{"compound": "Cs2LiCdSb2", "space_group": "Ibam", "method": "r2SCAN+rVV10", "E_above_hull [meV per atom]": 55, "cohesive energy per atom [eV/atom]": 2.23, "N(E_F) [per eV per atom]": 0.67, "bare linear specific-heat coefficient γ_b [mJ/(mol K²)]": 9.54, "crystallographic density D_x [g/cm3]": 4.87, "formation energy per atom including spin-orbit coupling [eV/atom]": -0.562}
{"compound": "La2MoO6", "space_group": "I41/acd", "method": "DFT (r2SCAN)", "heat capacity at 50 K and constant volume [J/(mol K)]": 36.9, "heat capacity at 100 K and constant volume [J/(mol K)]": 86.4, "heat capacity at 200 K and constant volume [J/(mol K)]": 147.6, "heat capacity at 298 K and constant volume [J/(mol K)]": 176.4, "heat capacity at 600 K and constant volume [J/(mol K)]": 208.8, "heat capacity at 1000 K and constant volume [J/(mol K)]": 218.7}
{"compound": "CrTaC2", "space_group": "P4/mmm", "system": "(110) surface, 8.6 Å film", "method": "PBEsol+DMFT", "electronic specific heat coefficient [mJ/(mol K²)]": 17.624}
{"compound": "MgRh2Al", "space_group": "Fm-3m", "method": "PBEsol+DMFT", "electronic specific heat coefficient [mJ/(mol K²)]": 2.904}
{"compound": "thortveitite (Sc2Si2O7)", "method": "PET-OMAD-S (machine-learned potential)", "average linear CTE at 300 K [×10⁻⁶ K⁻¹]": 1.777, "average Grüneisen parameter at 300 K": 0.351, "isobaric heat capacity at 300 K [J/(mol K)]": 186.2, "entropy at 298.15 K [J/(mol K)]": 167.4, "experiment": "linear thermal expansion coefficient = 5.37 10⁻⁶/K (ceramic, 298 to 1723 K)"}
{"compound": "VSbSe", "space_group": "C2/m", "method": "r2SCAN+rVV10", "E_above_hull [meV per atom]": 211, "cohesive energy per atom [eV/atom]": 3.98, "N(E_F) [per eV per atom]": 0.38, "bare linear specific-heat coefficient γ_b [mJ/(mol K²)]": 2.70, "crystallographic density D_x [g/cm3]": 5.93, "formation energy per atom including spin-orbit coupling [eV/atom]": -0.498}
{"compound": "YMoB4", "space_group": "Pbam", "method": "DFT (r2SCAN)", "S_vib(50 K) [J/(mol K)]": 1.8, "S_vib(100 K) [J/(mol K)]": 12.6, "S_vib(200 K) [J/(mol K)]": 45.0, "S_vib(298 K) [J/(mol K)]": 78.0, "S_vib(600 K) [J/(mol K)]": 159.6, "S_vib(1000 K) [J/(mol K)]": 229.8}
{"compound": "rock-salt MgO", "method": "PET-OMAD-S (machine-learned potential)", "average linear CTE at 300 K [×10⁻⁶ K⁻¹]": 10.98, "average Grüneisen parameter at 300 K": 1.610, "isobaric heat capacity at 300 K [J/(mol K)]": 37.92, "entropy at 298.15 K [J/(mol K)]": 27.68, "experiment": "linear thermal expansion coefficient = 11.2 10⁻⁶/K (powder, 300 K, X-ray diffraction), Grüneisen parameter = 1.6, heat capacity = 37.15 J/(mol K) (single crystal, 298 K, macrocrystal), standard entropy = 6.67 cal/(mol K) (298.15 K)"}
{"compound": "B26Co59Y15 glass", "method": "DFT (r2SCAN)", "remark": "a learned potential made the glass", "vibrational entropy at 300 K [k_B per atom]": 3.13, "ZPE [meV per atom]": 50.0}
{"compound": "FeCl3F4", "space_group": "P-1", "method": "r2SCAN+U+rVV10", "E_above_hull [meV per atom]": 74, "N(E_F) [per eV per atom]": 0.27, "bare linear specific-heat coefficient γ_b [mJ/(mol K²)]": 5.04, "crystallographic density D_x [g/cm3]": 2.69}
{"compound": "Pt2Pd2Ni5", "space_group": "C2/m", "method": "PBEsol+DMFT", "electronic specific heat coefficient [mJ/(mol K²)]": 104.67}
{"compound": "CsGdNiS3", "space_group": "P21/m", "method": "r2SCAN+rVV10", "E_above_hull [meV per atom]": 72, "cohesive energy per atom [eV/atom]": 4.72, "N(E_F) [per eV per atom]": 0.20, "bare linear specific-heat coefficient γ_b [mJ/(mol K²)]": 2.88, "crystallographic density D_x [g/cm3]": 4.47}